First-principles data

Co2FeGe (space group P4/mmm, #123) was studied in r²SCAN, where its on-site magnetic moment m_Co equals 1.59 Bohr magnetons and its on-site magnetic moment m_Fe equals 3.14 Bohr magnetons. Experimentally, Co2FeGe (Fm-3m) has an ordered moment of 2.56 μB (for Fe, 5 K, powder neutron diffraction).

Mobile holes (h⁺) in Rb2MgH4 (space group Pnma, #62) was studied in HSE06+SOC, where its peak τ-scaled power factor σS²/τ at 300 K equals 9.9 ×10¹⁰ W/(m K² s), its peak τ-scaled power factor σS²/τ at 600 K equals 14 ×10¹⁰ W/(m K² s) and its peak τ-scaled power factor σS²/τ at 900 K equals 15 ×10¹⁰ W/(m K² s).

ordered CaGa0.8Al0.2 (space group P4/mmm, #123) was studied in r²SCAN, where its unscreened free-carrier plasma energy ħω_p equals 6.28 eV, its lowest bare plasma energy over all polarisations equals 6.05 eV, its lowest plasmon frequency equals 11.39 eV, its negative of the ratio of the real to the imaginary part of the permittivity at 633 nm equals 0.78, its solar absorptance of an opaque sample equals 32 % and its visible light transmittance of a 10 nm film equals 38 %.

TlAgMnI4 (space group I-4, #82) was studied in r²SCAN+U+rVV10 shifted to the HSE06 gap, where its RI (long-wavelength limit) equals 2.16, its high-frequency dielectric constant equals 4.67, its real part of the complex refractive index at 589 nm equals 2.26, its optical birefringence (λ → ∞) equals 0.135, its birefringence value (Δn) at λ = 589 nm equals 0.158 and its Vd equals 15.

Within r²SCAN, NbMnIr6 (space group P-6m2, #187) is found to have a total magnetic moment per atom of 0.00 μ_B/atom.

calcium pyroniobate (space group C2/m, #12) was studied in r²SCAN, where its absolute value of eQV_zz/h at the niobium nucleus equals 48.7 MHz and its highest NQR transition frequency for Nb equals 7.97 MHz.

CeTe2I2 (space group C2/m) was studied in r²SCAN+rVV10, where its shear modulus of elasticity equals 7 GPa and its Young's modulus of elasticity equals 16 GPa.

K2CdPuS4 (space group P2/m) was studied in r²SCAN+rVV10, where its minimum plutonium–sulfur bond distance d_min equals 2.69 angstrom, its minimum cadmium–sulfur bond distance d_min equals 2.74 angstrom and its minimum potassium–sulfur bond distance d_min equals 3.10 angstrom.

the LiTaO3(10−10)/Co(0001) interface was studied in r²SCAN+rVV10 (remark: this method failed a lab check: a work of adhesion's change between two substrates), where its W_sep equals 1.22 J/m², its work of adhesion (lesser of the work of separation and twice the metal surface energy) equals 1.22 J/m² and its angle of contact equals 121 °.

Within r²SCAN, RaS2 (space group C2/c, #15) ((001) plane strained biaxially by +1.6%) is found to have an E(ε) − E(0) of 2.355 meV atom⁻¹ and an average in-plane stress (σxx + σyy)/2 (tensile > 0) of 0.718 GPa.

Within r²SCAN+rVV10 shifted to the HSE06 gap, Cs2Bi2US6 (space group C2/m) is found to have a refractive index n for 589 nm light polarised normal to (001) of 2.25, a RI at 589 nm (along b) of 2.51 and a refractive index na at 589 nm of 2.51.

NbPtS2Te2 (space group P1, #1) was studied in GAM, where its density of states N(E) averaged over approximately EF ± 0.4 eV equals 0.553 states/eV per atom.